Simulation summary

With r2SCAN, we obtain for VZn₂In (space group P4/mmm) a lightness in the CIE L*a*b* color space of 77, an a* (CIELAB colour) of 0.00, a b* (CIELAB color) of 2 and a CIE 1976 a,b chroma of 2. Calculations on O on F's site in perovskite KMgF3 (space group Pm-3m) with r2SCAN with HSE06 band edges yield a (+/0) charge transition level above the VBM of 1.65 eV, a donor ionization energy (+/0) of 7.95 eV, an acceptor ionization energy (0/−) of 4.98 eV and a (0/−) charge transition level below the CBM of 4.63 eV. Calculations on Hg7CdGa16O32 (space group P-43m) with r2SCAN+rVV10 yield a mass density of 8.05 g/cc, a decomposition energy ΔEd (compound minus competing phases) of 36 meV per atom and a cohesive energy per atom of 4.27 eV per atom. Calculations on Mg₃Au₄In (space group P4/mmm) with r2SCAN yield a per-atom electron population of the occupied Au(5d) states of 9.8, a centre of gravity of the occupied Au 5d states with respect to the Fermi energy of -5.10 eV, a per-atom electron population of the occupied In(5s) states of 1.5, a centre of gravity of the occupied In 5s states with respect to the Fermi energy of -6.13 eV, a per-atom electron population of the occupied In(5p) states of 2.9 and a centre of gravity of the occupied In 5p states with respect to the Fermi energy of -3.81 eV. With HSE06, we obtain for Ba₂LuInSe₅ (space group Cmc2₁) a calculated min. direct gap of 2.09 eV, a calculated band gap including spin-orbit coupling of 1.96 eV and a calculated direct gap Eg,dir with spin-orbit coupling included of 1.96 eV. With r2SCAN, we obtain for Cu2MgS2 (space group P-3m1) a ratio of bulk to shear moduli (K/G) of 2.21, a longitudinal acoustic velocity of 5.61 km s⁻¹, a speed of sound (transverse waves) of 2.98 km s⁻¹, an average sound speed v_avg of 3.33 km s⁻¹, a Debye temperature of 398 K and a minimum lattice contribution to the thermal conductivity of 1.0 W/m-K. With r2SCAN, we obtain for Ba5MgIn4 (space group P4/mmm) an ε2^inter(0.5 eV) of 52, an ε2^inter(0.75 eV) of 36, an ε2^inter(1 eV) of 21, an ε2^inter(1.25 eV) of 19, an ε2^inter(1.5 eV) of 20 and an ε2^inter(2 eV) of 14. With r2SCAN, we obtain for CaMg₅Rh₂ (space group Immm) a lightness in the CIE L*a*b* color space of 83, an a* (CIELAB colour) of 2, a b* (CIELAB color) of 9 and a CIE 1976 a,b chroma of 9. Calculations on BaLaTaVO₆ (space group P1) (double counting: following, kelvin: 600) with r2SCAN+DMFT at 600 K, paramagnetic yield a PM-state E_gap (DMFT) of 2.5 eV, a largest PM-state long-lived site magnetic moment along one axis calculated with DMFT of 2.88 μB and a largest unscreened (instantaneous) local moment along one axis within DMFT of 2.97 μB. With r2SCAN+rVV10 shifted to the HSE06 gap, we obtain for BaAu₂GeSe₂S₂ (space group C2) a long-wavelength refractive index of 2.64, an electronic dielectric constant of 6.97, an index of refraction at 589 nm of 2.91, a birefringence in the long-wavelength limit of 0.190, a birefringence (λ = 589 nm) of 0.263 and a direct absorption onset at α = 1 μm⁻¹ of 2.43 eV. With mBJ, we obtain for Ca₃Nb₂O₈ (space group R3̄m) (remark: doubtful) an electron effective mass m* of 2.17 m_0. With OFR2, we obtain for ZnCN₂ (zinc carbodiimide) (space group R3̄m) an electron effective mass m* of 0.68 m_0. With r2SCAN, we obtain for Pt5AlSb (space group P4/mmm) (remark: metallic, and in good metals electrons carry most of the heat) a ratio of bulk to shear moduli (K/G) of 2.72, a longitudinal acoustic velocity of 4.36 km s⁻¹, a speed of sound (transverse waves) of 2.17 km s⁻¹, an average sound speed v_avg of 2.43 km s⁻¹, a Debye temperature of 283 K and a minimum lattice contribution to the thermal conductivity of 0.74 W/m-K. Calculations on HgUO₂(TeO₃)₂ (space group C2/m) with r2SCAN+rVV10 yield an electron density-of-states effective mass of 28 m_0, a CB effective density of states at 300 K of 3.7e+21 cm^-3, an energy of the next conduction band above the lowest one of 0.16 eV, an effective mass of holes of 1.3 m_0, an in-plane hole effective mass m*h,∥ of 1.5 m_0 and a density of states effective mass of holes of 1.4 m_0. Calculations on ScRhPd2 (space group P4/mmm) with r2SCAN yield an electronic DOS at the Fermi energy of 1.03 per eV per atom. Calculations on CuSc₂InS₄ (space group Cmcm) with r2SCAN yield a bulk modulus of 62 GPa. Experiment gives InTaO4 (P2/c) a bulk modulus of 179 GPa (wolframite). Calculations on wolframite InTaO4 (space group P2/c) with BEEF-vdW yield a bulk modulus of 163 GPa. With r2SCAN with HSE06 band edges, we obtain for an interstitial H atom in CaPt₃O₆ (space group Cmmm) (under the most favorable growth conditions for the defect) (remark: further charges may be stable) a formation energy (EF = Eg/2) of 0.94 eV. With r2SCAN, we obtain for Si(001) covered by TiSi, with interfacial Pt an areal energy density of the interface of 1.09 J m⁻². With r2SCAN, we obtain for SrMg₂ZnGa (space group I4mm) an ε2^inter(3 eV) of 8.1 and an ε2^inter(5 eV) of 3.3. Calculations on MgIn₂Ga₆ (space group P6/mmm) with r2SCAN yield a wavelength of the dip in R(λ) of 530 nm and a R_min at the reflectivity dip of 70 %. With r2SCAN with HSE06 band edges, we obtain for Cu₂InGaO₄ (space group P3̄m1) a p-type doping limit above the VBM of -0.43 eV and an EC − EF at the n-type dopability limit of 0.74 eV. Calculations on Na2Pb3PuSe6 (space group C2/m) with r2SCAN+rVV10 shifted to the HSE06 gap yield a calculated blueshift of the absorption onset from the bandgap of 0.24 eV, a direct absorption onset at α = 10 μm⁻¹ of 1.55 eV, a direct optical absorption coefficient α at λ = 589 nm of 11 per μm and an ideal solar cell efficiency for a 0.5 μm thick absorber with direct absorption only of 22.4 %. With r2SCAN+rVV10, we obtain for C₁₄H₂₄N₆Rb₂ (space group P1̄) an elastic modulus c44 of 5.0 GPa, an elastic modulus c55 of 7.1 GPa, an elastic modulus c66 of 8.7 GPa, an elastic modulus c14 of -0.1 GPa, an elastic modulus c15 of -1.1 GPa and an elastic modulus c16 of -1.3 GPa. Calculations on C₁₅H₆BrF₄N (space group P1̄) with r2SCAN+rVV10 shifted to the HSE06 gap yield a calculated blueshift of the absorption onset from the bandgap of 0.01 eV, a direct absorption onset at α = 10 μm⁻¹ of 2.87 eV, a direct optical absorption coefficient α at λ = 589 nm of 0.00 per μm and an ideal solar cell efficiency for a 0.5 μm thick absorber with direct absorption only of 6.1 %. With r2SCAN, we obtain for LaPd4CuSb2 (space group R-3m) an unscreened Drude plasma energy of 4.21 eV, a minimum unscreened plasma energy over polarizations of 1.99 eV, an energy of the lowest-lying plasmon of 12.25 eV, a −ε1/ε2 at 633 nm of 0.24, a solar absorptance αs (opaque) of 41 % and a daylight transmission at 10 nm thickness of 35 %. Calculations on a (112̄0) slab of La₃CuSnS₇ (space group P6₃) (terminated by La over La and 2 S) with r2SCAN yield a γ_surf of 0.9 J m⁻². With r2SCAN, we obtain for Si(001) covered by PtSi, with interfacial S an areal energy density of the interface of 0.64 J m⁻². Calculations on ErTiGe (space group P4/nmm) with r2SCAN yield an absolute value of eQV_zz/h at the germanium nucleus of 6.37 MHz and a highest zero-field quadrupole resonance frequency of the Ge nuclei of 1.06 MHz. Calculations on NaCu₃ZrSe₂S₂ (space group Cmm2) with HSE06 yield an electron effective mass m* of 0.37 m_0. With PET-OMat-S+D3(BJ) (machine-learned potential), we obtain for Ga4TeSeS2 (space group P3m1) (2 + 2 superlattice) an average volume per atom of 24 Å3/atom. In the lab, RhAl (Pm-3m) shows a formation enthalpy of -212.7 kJ/mol (powder, direct synthesis calorimetry). Calculations on B2 RhAl (space group Pm-3m) with RPBE yield a formation energy per atom of -1.1 eV per atom.